Computed values

According to time-dependent r2SCAN, Ru3IrO8 (Immm) has a main peak of electron energy loss by TDDFT of 31.8 eV.

At the r2SCAN level, SrGaAlSe4 (P4/nbm) shows a lowest optical phonon at the zone centre (negative if imaginary) of 50.43 cm⁻¹, a mean electronic relative permittivity of 5.375, a long-wavelength refractive index (mean over directions) of 2.318 and a birefringence (extraordinary less ordinary index) of 0.245.

At the r2SCAN level, Nd$_{2}$SnS$_{5}$ (Pbam, orthorhombic) shows a rms displacement at 298 K (Nd, a) of 0.107 Å, a rms displacement at 298 K (Nd, b) of 0.090 Å, a rms displacement at 298 K (Nd, c) of 0.070 Å, a rms displacement at 298 K (Sn, a) of 0.097 Å, a rms displacement at 298 K (Sn, b) of 0.086 Å and a rms displacement at 298 K (Sn, c) of 0.076 Å.

According to r2SCAN+SOC, CaCO3 (P-1) has a valence spin splitting of 0.00 meV, a valence spin splitting coefficient α of 0.00 eV Å, a conduction spin splitting of 0.00 meV and a conduction spin splitting coefficient α of 0.00 eV Å.

At the r2SCAN level, LaHfTiIr$_{2}$ (I-4m2, tetragonal) shows a field gradient Vzz (Ti) of 3.39 ×10²¹ V/m², a field gradient's asymmetry (Ti) of 0.00, a quadrupole coupling size (Ti) of 20.2 MHz and a highest NQR line (Ti) of 4.34 MHz.

According to r2SCAN+rVV10, Sr$_{3}$Pt$_{2}$(10-11) surface (R-3, rhombohedral) has a work function of 2.81 eV.

At the r2SCAN+rVV10 level, SbOF$_{3}$ (P-1, triclinic) shows a gap slope with pressure of -16.2 meV/GPa, a calculated gap slope with log volume of 0.28 eV, a calculated least direct gap slope with log volume of -0.08 eV and a hydrostatic bulk modulus of 17.3 GPa.

At the HSE06+SOC level, Ca$_{3}$Rh(CN)$_{3}$ (P6$_{3}$/m, hexagonal) shows a undoped Seebeck coefficient with scattering by density of states (900 K) of -719 μV/K.

At the r2SCAN level, LaRhPtIn2 (P4/nmm) shows a unscreened plasma energy of free electrons of 3.92 eV, a least unscreened plasma energy over polarisations of 3.20 eV, a lowest plasmon of 11.81 eV, a plasmonic quality −ε1/ε2 at 633 nm of 0.18, a sunlight absorbed by an opaque piece of 41 % and a daylight through a 10 nm film of 29 %.

At the r2SCAN shifted to the HSE06 gap level, CsEuP$_{4}$O$_{12}$ (P2$_{1}$/c, monoclinic) shows a refractive index at long wavelengths of 1.60, an electronic permittivity of 2.55, a refractive index at 589 nm of 1.61, a birefringence at long wavelengths of 0.023, a birefringence at 589 nm of 0.029 and a Abbe number of 50.

At the HSE06 level, Lu$_{3}$Y$_{5}$O$_{12}$ (P1, triclinic) shows a calculated least direct gap of 5.58 eV, a calculated band gap with spin-orbit coupling of 5.53 eV and a calculated least direct gap with spin-orbit coupling of 5.56 eV.

At the r2SCAN+rVV10 level, SrLaAsSe (R3m) (at 300 K) shows a frequency below which heat is carried in 100 nm grains (50%) of 77 cm-1 and a frequency below which heat is carried in 100 nm grains (90%) of 119 cm-1.

At the r2SCAN+rVV10 level, AgHgI (Pm, monoclinic) shows an energy above hull of 65 meV/atom, a cohesive energy of 1.92 eV/atom, a density of 8.08 g/cm³ and a formation energy with spin-orbit coupling of -0.109 eV/atom.

At the PBEsol level, wurtzite BP (+1% [11-20] uniaxial strain) shows a volume of 11.6 Å³ per atom. Experiment gives unstrained BP (F-43m) a volume of 11.68 Å³/atom (diffraction).

According to r2SCAN+rVV10, K$_{3}$CeY$_{2}$Se$_{6}$ (C2/m, monoclinic) (temperature: 600 K) has a lattice thermal conductivity of 1.8 W/(m K), an isotopically pure lattice thermal conductivity of 1.8 W/(m K), a lattice thermal conductivity in 100 nm grains of 1.5 W/(m K), a lattice thermal diffusivity of 1.3 mm²/s, an isochoric heat capacity of 1.40 MJ/(m³ K) and a heat capacity weighted anharmonic linewidth percent of frequency of 2.7.

At the r2SCAN level, MgPdAuGa (F-43m) shows a mean Bader charge (Mg) of 1.63 e, a mean Bader charge (Pd) of -0.84 e, a mean Bader charge (Au) of -1.22 e and a mean Bader charge (Ga) of 0.43 e.

According to r2SCAN+rVV10, Sn$_{8}$Sb$_{4}$Te$_{3}$ (C2/m, monoclinic) has a plasma frequency of 3.69 eV, a rms Fermi velocity of 6.24 ×10⁵ m/s, a resistivity times mean free path of 24.7 ×10⁻¹⁶ Ω m², a lowest plasma frequency of 3.27 eV, a highest plasma frequency of 4.15 eV and a resistivity times mean free path along best axis of 20.4 ×10⁻¹⁶ Ω m².

According to r2SCAN, Pt5InBi (P4/mmm) has a volume of 18.2 Å³ per atom.

At the MACE-MPA-0 (machine-learned potential) level, FeNiAl$_{2}$ (P4/mmm, tetragonal) (remark: without LO-TO splitting) shows a highest zone-center phonon frequency of 339 cm⁻¹.

At the r2SCAN level, LaRhN$_{3}$ (Cmmm, orthorhombic) shows an interband ε2 (0.5 eV) of 22, an interband ε2 (0.75 eV) of 29, an interband ε2 (1 eV) of 23, an interband ε2 (1.25 eV) of 17, an interband ε2 (1.5 eV) of 17 and an interband ε2 (2 eV) of 13.

According to r2SCAN+U, NaMnO2 (Pmmn) (at 600 K) has a cubic forces at classical thermal displacements percent of harmonic of 22, a four phonon percent of heat carrying phonons scattering of 26 and a tunnelling percent of conductivity of 10.

At the HSE06 level, PbMn2F8 (I-42m) shows a calculated band gap of 3.71 eV.

At the r2SCAN level, Ti$_{3}$Ni$_{3}$Pt$_{2}$ (Pmmm, orthorhombic) shows a net magnetic moment of 0.22 μB per atom.

At the r2SCAN+U level, CoV$_{3}$(PO$_{4}$)$_{6}$ (P1, triclinic) shows an energy above hull of 38 meV/atom and a density of 3.04 g/cm³.

According to r2SCAN, Sr2CuO3 (Immm) (at 300 K) has a cubic forces at classical thermal displacements percent of harmonic of 17, a four phonon percent of heat carrying phonons scattering of 5 and a tunnelling percent of conductivity of 3.

According to r2SCAN, Na$_{2}$Ca$_{3}$Si$_{6}$O$_{16}$ (P-1, triclinic) has an electron density of states mass of 0.53 m_e, an effective density of conduction states at 300 K of 9.7e+18 per cm³, a distance to the next conduction band of 1.44 eV, a hole mass of 6.8 m_e, a hole density of states mass of 9.9 m_e and an effective density of valence states at 300 K of 7.8e+20 per cm³.

At the PBEsol level, rock salt BaO shows an elastic constant C44 of 34.68 GPa, a Poisson's ratio (Hill average) of 0.288, a longitudinal speed of sound in a polycrystal of 4.613 km/s, a transverse speed of sound in a polycrystal of 2.516 km/s and an elastic Debye temperature of 303.1 K. In the lab, BaO (Fm-3m) shows a C44 of 34 GPa (single crystal, single-crystal ultrasonics), a Poisson's ratio of 0.297 (rock salt, 298 K, adiabatic, Hill average of single-crystal constants, ultrasonic pulse), a longitudinal speed of sound of 4.523 km/s (rock salt, 298 K, adiabatic, Hill average of single-crystal constants, ultrasonic pulse), a transverse speed of sound of 2.436 km/s (rock salt, single crystal, 298 K, Hill average from single-crystal constants, ultrasonic pulse) and a Debye temperature of 291 K (NaCl structure, from elastic constants, from measured elastic constants).

At the r2SCAN level, LaCuW2O8 (P-1) shows a formation energy of -2.47 eV per atom.

At the r2SCAN+DMFT at 600 K with a fixed double counting level, HfMnGe (Pnma, orthorhombic) (double counting: fixed, bands: r2scan, kelvin: 600) shows a magnetic ions' share of the states at the poorer edge of the gap by DMFT, taken as 0 if there is no gap or a wide band sets it of 0.00 % and a mean lasting moment of the Mn atoms by DMFT of 2.07 μB.

At the r2SCAN level, Ca$_{3}$Au$_{2}$Ga$_{4}$ (C2/m, monoclinic) shows a width of hyperbolic range of 0.00 eV and a mean interband ε2 from 800 to 2500 nm of 31.

According to r2SCAN, CoMnTe$_{6}$ (R-3, rhombohedral) has a calculated band gap of 0.00 eV.

According to r2SCAN, pyrochlore Ca$_{2}$Sb$_{2}$O$_{7}$ has a mean electron effective mass of 0.30 electron masses.